Computed values

HISS gives MgCu2GeTe4 in I-42m (at 8 GPa) a theoretical lowest direct band-gap energy E_dir of 1.659 eV.

r2SCAN meta-GGA predicts that Zr10Si3Sb3 in P-62m has a theoretical Eg of 0.00 eV.

HSE06 hybrid DFT predicts that Zn on Ga's site next to a vacancy of Ga in InGaZnO4 in P2/m (an ordered alloy) (remark: the host may rearrange around Zn_Ga–v_Ga(-1)) has a (-1/-3) defect level above the top of the valence band of 1.98 eV and a (-1/-3) defect level below the bottom of the conduction band of 1.00 eV.

r²SCAN with HSE06 band edges gives F on S's site in MgS in R3m (site 3a at 0 0 0.53, in the growth that favours it most) a formation energy (EF = Eg/2) of 0.57 eV.

r2SCAN meta-GGA gives Cr4MnGa in C2/m a magnitude of e²qQ/h at the Ga site of 2.86 MHz and a position of the highest-frequency peak in the gallium NQR spectrum of 1.59 MHz.

optB86b-vdW gives Au2NiSn in P4/mmm a volume per atom of 16.9 A^3/atom.

MACE-MPA-0 (machine-learned potential) predicts that TbNi2Si2 in I4/mmm has a formation enthalpy of -0.86 eV/atom.

r²SCAN with HSE06 band edges gives the v_{Sn} defect in orthorhombic dicalcium stannide (in the growth that favours it most) (remark: further charges may be stable) a formation energy (EF = Eg/2) of 0.66 eV.

r²SCAN+U+rVV10 predicts that NiSnF6·6H2O in R-3 has a Vzz at the O nucleus of -14.5 ×10²¹ V/m², an asymmetry parameter η of the O EFG tensor of 0.67, a magnitude of e²qQ/h at the O site of 8.96 MHz, a position of the highest-frequency peak in the oxygen NQR spectrum of 2.50 MHz, a Vzz at the F nucleus of 10.6 ×10²¹ V/m² and an asymmetry parameter η of the F EFG tensor of 0.29.

PET-OMat-S (machine-learned potential) predicts that CdHgZn2Te4 in Cm (-1% uniaxial strain along [100]) has a volume per atom of 32.7 A^3/atom.

r²SCAN+rVV10 predicts that amorphous Al0.83Hf0.17O1.001N0.389 (remark: a learned potential made the glass; this method failed its lab check; its conductivities tend to be low) has a diffuson thermal conductivity (Allen-Feldman) at room temperature of 1.15 W m⁻¹ K⁻¹ and a thermal diffusivity a (T = 300 K) of 0.470 mm²/s.

the study of a defect in HSE06 (with r²SCAN's lattice and size correction) gives the H_{i} defect in Ag3Ge5P6 in I-43m a HSE06 acceptor ionisation energy of the defect, measured from the top of the valence band of 0.89 eV and a H⁺ interstitial formation energy at the valence band edge with respect to gas-phase H2 (HSE06 hybrid functional) of 0.89 eV.

r2SCAN meta-GGA predicts that NbNiRhPt in I-4m2 has an intensity reflection coefficient at 450 nm of 58 %, an intensity reflection coefficient at 550 nm of 59 %, an intensity reflection coefficient at 633 nm of 55 % and an intensity reflection coefficient at 650 nm of 55 %.

r²SCAN+rVV10 with HSE06 band edges predicts that the ferroelectric orthorhombic ZrO2 (100)/rhombohedral GaF3 (01-12) interface has a valence band offset ΔEv (positive if lower in the substrate) of 3.06 eV and a conduction band offset ΔEc (positive if lower in the substrate) of 0.80 eV.

r2SCAN meta-GGA gives NbMnNiIr in Pmmm a magnitude of e²qQ/h at the Mn site of 16.1 MHz, a position of the highest-frequency peak in the manganese NQR spectrum of 4.83 MHz, a Vzz at the Ni nucleus of -0.45 ×10²¹ V/m², a magnitude of e²qQ/h at the Ni site of 1.75 MHz and a position of the highest-frequency peak in the nickel NQR spectrum of 0.879 MHz.

r²SCAN+rVV10 predicts that I4/mmm TiAl3(001) on I41/amd Mg2NF(001) (remark: this method failed a lab check: work of separation) has a work of separation of 1.14 J/m².

DFT (PBEsol) gives Sc3In2GaN6 in P3m1 (remark: without LO-TO splitting) a highest-frequency Γ mode without LO–TO splitting of 663 cm-1.

r2SCAN meta-GGA gives Gd6Mg23C in Fm-3m a DOS at the Fermi level of 0.49 per eV per atom.

r2SCAN meta-GGA gives ScFeGe in P-62m a largest atom-resolved magnetic moment of 2.79 μ_B, a magnetization of 0.00 T, a magnitude of the spin polarization at the Fermi level of 0.00 % and a lowest energy among non-FM spin configurations, referenced to FM of -9 meV per magnetic atom. In the lab, ScFeGe (P-62m) shows an ordered moment of 0.53 μB (hexagonal Fe2P-type, single crystal, for Fe, 4 K, single-crystal neutron diffraction).

r²SCAN+rVV10 predicts that tetragonal CuGaS2 (110) on a trigonal CaMg2As2 (0001) substrate has a work of separation of 0.850 J/m², a shortest film–substrate distance of 2.37 Å and an interface dipole potential step ΔV of 1.82 eV.

r²SCAN with HSE06 band edges gives F on O's site in K2TeO3 in P-3 (in the growth that favours it most) a formation energy (EF = Eg/2) of 0.86 eV.

r²SCAN+rVV10 gives In4Se3S in P6_3mc a valence-band separation Ev1 − Ev2 of 0.32 eV.

r2SCAN meta-GGA gives Rb2U3ZrO12 in R-3m a mean Bader effective charge QB of Rb of 0.93 e, a mean Bader effective charge QB of U of 3.04 e, a mean Bader effective charge QB of Zr of 2.72 e and a mean Bader effective charge QB of O of -1.14 e.

HSE06 hybrid DFT gives the v_{O}–Y_{Hf} center in ferroelectric orthorhombic hafnium(IV) oxide an Eb (Y_{Hf}^{×} + v_{O}^{••} → (Y_{Hf}-v_{O})^{••}, energy released on pairing) of 0.51 eV, an Eb (Y_{Hf}′ + v_{O}^{••} → (Y_{Hf}-v_{O})^{•}, energy released on pairing) of 0.74 eV, an Eb (Y_{Hf}′ + v_{O}^{•} → (Y_{Hf}-v_{O})^{×}, energy released on pairing) of 0.59 eV, an Eb (Y_{Hf}′ + v_{O}^{×} → (Y_{Hf}-v_{O})′, energy released on pairing) of 0.04 eV and an Eb (Y_{Hf}′ + v_{O}′′ → (Y_{Hf}-v_{O})′′′, energy released on pairing) of -0.06 eV.